crystal & space group & system & measured & functional & remark & result \\
\hline
Sb9Te & P-3m1 & - & - & r²SCAN+D4 & - & magnetic moment per atom 0.00 μ_B/atom \\
4H-gallium selenide & - & - & GaSe (P-6m2): bulk modulus 35.5 GPa (synchrotron X-ray diffraction in a diamond anvil cell); GaSe (hexagonal, P63/mmc): density 5.03 g/cm³ & r²SCAN+rVV10 & - & shear modulus μ 19.8 GPa; Young's modulus E 49.2 GPa; transverse contraction ratio 0.24; ρ$_{calc}$ 5.03 g/cm3; hydrostatic bulk modulus 26.5 GPa; universal anisotropy factor A$_{U}$ 3.3 \\
triclinic CaGe$_{2}$O$_{5}$ & - & Ge-on-Ca antisite defect & - & hybrid DFT (HSE06) & further charges may be stable & trap level E$_{t}$ − E$_{v}$ (2+/0) 1.94 eV; trap depth E$_{c}$ − E$_{t}$ (2+/0) 2.68 eV \\
Sc$_{2}$CoNiGa$_{4}$ & No. 38 & - & - & DFT (r2SCAN) & - & Sc 3d PDOS at E$_{F}$ (states/eV/Sc atom) 0.81; Co 3d PDOS at E$_{F}$ (states/eV/Co atom) 1.06; Ni 3d PDOS at E$_{F}$ (states/eV/Ni atom) 0.40; Ga 4s PDOS at E$_{F}$ (states/eV/Ga atom) 0.030; Ga 4p PDOS at E$_{F}$ (states/eV/Ga atom) 0.31 \\
BaMoON$_{2}$ & No. 20 & - & - & HSE06+SOC & - & intrinsic σ/τ at 900 K 8.2e-05 ×10¹⁸ per Ω m s \\
MnCu4Sn & F-43m & (111) surface, slab: large & - & RPBE & - & RPBE-calculated hydrogen adsorption energy ΔE_H* -0.58 eV; CH$_{3}$ adsorption energy (RPBE) 0.63 eV; H adsorption energy minus CH$_{3}$ adsorption energy (RPBE) -1.21 eV \\
CaMg$_{2}$Cu$_{9}$ & No. 194 & - & - & DFT (r2SCAN) & - & average Bader volume per Ca atom 12.8 Å^3; average Bader volume per Mg atom 6.4 Å^3; average Bader volume per Cu atom 16.3 Å^3 \\
CaCl$_{2}$(100) (Pnnm) on Si(111) (Fd$\bar{3}$m), coincidence cell 3 & - & - & - & r²SCAN+rVV10 with HSE06 band edges & - & E$_{v}$(CaCl$_{2}$) - E$_{v}$(Si) -4.05 eV; E$_{c}$(CaCl$_{2}$) - E$_{c}$(Si) 1.88 eV \\
AgIn$_{3}$P$_{2}$Se$_{2}$ & No. 115 & Ag vacancy & - & hybrid DFT (HSE06) & - & trap level E$_{t}$ − E$_{v}$ (0/-) 0.07 eV; trap depth E$_{c}$ − E$_{t}$ (0/-) 0.88 eV \\
MgMo$_{2}$O$_{4}$ & No. 227 & - & - & the RPA on the spins' coupling (on r²SCAN+U's orbitals) & - & RPA ferromagnetic stabilization energy -328 meV per magnetic atom \\
Ga$_{2}$Te$_{5}$(100) (I4/m) on top of AgGaSe$_{2}$(101) (I$\bar{4}$2d) & - & - & - & r²SCAN+rVV10 & - & work of separation (WoS) 0.414 J m-2; minimum atom–atom distance between film and substrate 2.74 Å; dipole potential step across the interface -0.170 eV \\
(100)-oriented HgC$_{4}$N$_{2}$H$_{4}$Br$_{2}$ surface & No. 12 & film thickness 6.0 Å & - & DFT-PBEsol & - & E$_{surf}$ 0.05 J m-2 \\
Sc$_{8}$RuIr$_{2}$ & No. 12 & - & - & DFT (r2SCAN) & - & reflectance trough wavelength 420 nm; reflectance at the dip 44 % \\
RbBaScSi3O9 & P21/c & Sr on Rb's site, in the growth that favours it most & - & r²SCAN with HSE06 band edges & further charges may be stable & formation energy (charge +1, Fermi level at VBM) -3.44 eV; formation energy (charge 0, Fermi level at VBM) 1.89 eV; formation energy (charge -1, Fermi level at VBM) 9.11 eV \\
(110)-oriented MgSc$_{3}$Au$_{2}$ surface & No. 123 & film thickness 9.7 Å & - & DFT (r2SCAN) & - & E$_{surf}$ 1.18 J m-2 \\
BiIn$_{3}$Te$_{2}$ & No. 164 & - & - & r²SCAN+rVV10 & - & formation energy -0.27 eV atom⁻¹ \\
ReNi & No. 123 & - & - & DFT (r2SCAN) & - & volume per atom 12.6 Å^3/atom \\
(100)-oriented RbMgMnCl$_{6}$ surface & No. 5 & film thickness 9.8 Å & - & HSEsol & - & theoretical E$_{gap}$ 1.78 eV \\
ScZr2P2 & P4/mbm & - & - & DFT (r2SCAN) & - & scandium 3d occupation number per atom 1.9; occupied Sc 3d band centre relative to E$_{F}$ -1.70 eV; zirconium 4d occupation number per atom 3.2; occupied Zr 4d band centre relative to E$_{F}$ -2.41 eV; phosphorus 3p occupation number per atom 3.8; occupied P 3p band centre relative to E$_{F}$ -3.93 eV \\
Ni$_{5}$CuGe$_{3}$ & No. 193 & - & - & DFT (r2SCAN) & - & Drude plasma energy ħΩ_p 4.21 eV; rms band velocity at the Fermi level 4.17 ×10⁵ m/s; λ × ρ$_{0}$ 12.6 ×10⁻¹⁶ Ω m²; minimum plasma energy ħω_p 4.10 eV; maximum plasma energy ħω_p 4.27 eV; ρλ product along the best axis 11.6 ×10⁻¹⁶ Ω m² \\
aluminum monotelluride (AlTe) & No. 166 & - & - & r²SCANh & - & theoretical smallest direct gap 2.486 eV \\
C$_{16}$H$_{4}$F$_{6}$P$_{2}$Se$_{2}$ & No. 2 & at 3 gigapascals & - & HSE06+D3 & - & distance from carbon to the furthest atom in its first coordination sphere 1.453 Å; relative volume change -14.69 % \\
half-Heusler DyPdBi & - & - & - & DFT (r2SCAN) & - & average on-site force constant of Dy 114 N/m; average on-site force constant of Pd 91 N/m; average on-site force constant of Bi 122 N/m \\
YAu$_{2}$Si$_{2}$ & No. 139 & - & - & PET-MAD-S 1.6 (machine-learned potential) & - & lowest zone-centre optic mode frequency (negative when imaginary) 36.86 cm-1 \\
tristrontium aluminate (Sr$_{3}$Al$_{2}$O$_{6}$) & No. 139 & at 6 gigapascals & Sr3Al2O6 (Pa-3) at ambient pressure: band gap 6.3 eV & vdW-DF3-opt2 & - & theoretical smallest direct gap 2.330 eV \\
LaPd$_{6}$As & No. 123 & - & - & MACE-MPA-0 (machine-learned potential) & - & formation energy -0.49 eV atom⁻¹ \\
La$_{3}$Au$_{2}$Ga$_{3}$ & No. 63 & - & - & DFT (r2SCAN) & - & unscreened intraband plasma energy 2.54 eV; lowest principal unscreened plasma frequency 1.96 eV; position of the lowest plasmon resonance 12.57 eV; quasi-static Q$_{LSPR}$ (−ε$_{1}$/ε$_{2}$) at 633 nm 0.04; α$_{s}$ (opaque sample) 44 %; VLT (10 nm film) 29 % \\
SnTe & Pnma & (100) surface, ending in Sn over Te & - & r²SCAN+rVV10 & - & E$_{surf}$ 0.25 J m-2 \\
Sr$_{4}$Sb$_{2}$N & No. 139 & - & - & r²SCAN+rVV10 & - & ρ$_{calc}$ 4.67 g/cm3 \\
MgTi$_{4}$Zn$_{5}$ & No. 123 & - & - & DFT (r2SCAN) & - & distance between the nearest titanium and zinc atoms 2.76 Å; distance between the nearest magnesium and zinc atoms 2.83 Å \\
Rh2PtTi4 & R-3m & - & - & RPA@r²SCAN & - & formation energy -0.61 eV atom⁻¹ \\
Cu$_{2}$HgSiTe$_{3}$S & No. 8 & Al atom occupying a Si lattice site & - & hybrid DFT (HSE06) & - & trap level E$_{t}$ − E$_{v}$ (0/-) 0.02 eV; trap depth E$_{c}$ − E$_{t}$ (0/-) 0.77 eV \\